With r²SCAN + spin-orbit coupling, we obtain for holes in In3AlF6 in Fmmm (remark: The undoped crystal's own electrons and holes change the coefficient by 10 μV/K or more up to 10¹⁸ per cm³ at 900 K, and the second set's often at heavier doping and lower temperature too. Those values hang on the gap, and on giving electrons and holes the same relaxation time. r2SCAN usually makes a gap too narrow. HSE06 gives these bands a gap of 1.75 eV) a thermopower at 900 K for a doping level of 1e+18 cm⁻³ of 660 uV/K, a thermopower at 900 K for a doping level of 1e+19 cm⁻³ of 479 uV/K, a thermopower at 900 K for a doping level of 1e+20 cm⁻³ of 284 uV/K and a thermopower at 900 K for a doping level of 1e+21 cm⁻³ of 113 uV/K.
With DFT (PBEsol), we obtain for TiAuGa in No. 216 ((001) in-plane biaxial strain of -2.4%) a ΔE vs. the undeformed cell of 9.135 meV per atom and a mean in-plane stress (negative in compression) of -3.300 GPa.
Calculations on SrCuV2O7 in No. 62 with hybrid DFT (HSE06) yield a maximum absolute site-projected moment within Cu spheres of 0.76 μB.
With DFT (r2SCAN), we obtain for CsRbCl in No. 160 (spin-orbit: if heavy) an intrinsic (phonon-limited) resistivity along the easy transport direction at 300 K of 8.67 μΩ cm, an electrical resistivity anisotropy ratio (max/min) of 112.34, a ρ_ph(77 K) from Ziman's formula (r2SCAN, with any SOC correction) of 2.97 μΩ cm, a temperature coefficient of the phonon-limited resistivity at 300 K (r2SCAN, with any spin-orbit correction) of 0.339 % per K, a Drude relaxation time at 300 K (r2SCAN, with any spin-orbit correction) of 83.8 fs and an ω_p (r2SCAN + SOC correction, if any) of 2.12 eV.
Calculations on V2MnRu3 in P4/mmm with DFT (r2SCAN) yield an average volume per atom of 13.6 Å^3/atom.
With r²SCAN with HSE06 band edges, we obtain for interstitial Sb in La3Cu3Sb4 in I-43d (in the growth that favours it most) a formation energy with the Fermi level at midgap of 3.92 eV.
With DFT (r2SCAN), we obtain for Y6SeO12 in No. 148 a mean Y on-site force constant of 249 N/m, a mean Se on-site force constant of 548 N/m and a mean O on-site force constant of 192 N/m.
With r²SCAN+U, we obtain for Tl3UF7 in No. 8 a magnitude of the spin contribution to the uranium magnetic moment in the presence of SOC of 1.56 μB and a total spin magnetic moment with spin-orbit coupling of 1.90 μB per formula unit.
With DFT (r2SCAN), we obtain for MnPd2Cu in P4/mmm an electronic density of states at the Fermi level N(E_F) of 0.27 per eV per atom.
Calculations on Hf3FePt12 in No. 123 with DFT (r2SCAN) yield a magnitude of the spin contribution to the iron magnetic moment in the presence of SOC of 3.67 μB.
Calculations on PrBr3 in P63/m (temperature: 300) with Boltzmann equation in PET-OMat, on a structure that the potential relaxed and DFT didn't yield a MLIP-BTE ⟨κ_lat⟩ at 300 K of 1.08 W/m-K, a κ_ph at 300 K along the most thermally conductive direction, from the BTE using a machine learning potential (MLP) of 1.74 W/m-K, a LTC in the most thermally resistive direction at 300 K from the phonon Boltzmann equation with MLIP force constants of 0.75 W/m-K, a lattice thermal conductivity anisotropy ratio κ_max/κ_min at 300 K (BTE, machine-learned potential) of 2.33, a MLIP-BTE average κ_lat at 300 K with no isotope scattering of 1.08 W/m-K and a mean frequency-normalised phonon linewidth at 300 K from MLIP-based Boltzmann transport of 3.39 %.
Calculations on cotunnite-type SnCl2 in Pnma (started as Pnma) with r²SCAN+rVV10 yield an enthalpy of formation of -1.20 eV per atom. As measured, it has a formation enthalpy of -325.1 kJ/mol, or -1.123 eV/atom (298 K, tabulated standard enthalpy of formation).
With r²SCAN+rVV10, we obtain for RbTl2TaSe4 in No. 121 a n(Rb 4p) per atom summed over filled states of 6.0, an occupied Rb 4p band center relative to the valence band maximum of -10.32 eV, a n(Tl 6s) per atom summed over filled states of 1.9, an occupied Tl 6s band center relative to the valence band maximum of -4.02 eV, a n(Tl 6p) per atom summed over filled states of 1.0 and a n(Ta 5d) per atom summed over filled states of 3.7.
Calculations on CoPt in No. 8 with DFT (r2SCAN) yield an electronic density of states at the Fermi level N(E_F) of 0.71 per eV per atom.
Calculations on ThOs4As12 in No. 204 with DFT (r2SCAN) yield a strongest IR peak position of 192 cm⁻¹, an infrared intensity I_IR of the strongest IR-active phonon of 2766 km/mol, an infrared intensity sum of 7458 km/mol and a maximum polar LO phonon wavenumber of 265 cm⁻¹.
With DFT (r2SCAN), we obtain for the (10-12) facet of GdCuGe in No. 194 (terminated by CuGe over 2 Gd) a mean in-plane tensile surface stress of 0.8 N/m.